Formula & Symmetry & Case & Method & Remark & Index of refraction & Refractive index anisotropy (Δn) & measured \\
\hline
scheelite-type SrMoO$_4$ & I4$_1$/a & structure from r2SCAN with the rVV10 vdW correction & r²SCAN & of the electrons alone, at long wavelengths & 1.87 & 0.00388 & refractive index 1.91 (at 589 nm) \\
chalcocyanite (CuSO$_4$) & - & r2SCAN-optimized structure & HSE & on the structure from r²SCAN, of the electrons alone, at long wavelengths & 1.73 & 0.0216 & refractive index 1.733 (at 589 nm, 298 K) \\
Hf2ZrGeO8 & I-42m & - & PBE0, of the electrons alone, at long wavelengths & - & 2.081 & 0.059 & - \\
α-GeSe & Pnma & - & PBE0 & of the electrons alone, at long wavelengths & 3.35 & 0.344 & refractive index 4.25 (at 589 nm) \\
cubic PbF$_2$ & - & - & r2SCAN0 & of the electrons alone, at long wavelengths & 1.72 & 0.000 & refractive index 1.7722 (at 550 nm, 293 K) \\
cubic BaF$_2$ & - & r2SCAN-optimized structure & r2SCAN with spin-orbit coupling, by independent particles and with the shift to HSE06's gap, at long wavelengths & - & 1.50 & 0.000 & refractive index 1.458 (at 4000 nm) \\
In5Ta5O4(CN2)F20 & P4mm & - & HSE06, of the electrons alone, at long wavelengths & - & 1.637 & 0.278 & - \\
Mg$_3$(BO$_3$)$_2$ & Pnnm & crystal structure from r2SCAN with D4 dispersion & r²SCAN & of the electrons alone, at long wavelengths & 1.66 & 0.0188 & refractive index 1.6748 (at 589 nm, greatest principal value, 298 K) \\
CaGa$_2$O$_4$ & Pna2$_1$ & - & GGA-PBEsol & of the electrons alone, at long wavelengths & 1.89 & 0.0478 & CaGa2O4 (phase not stated): refractive index 1.778 (at 589 nm, greatest principal value) \\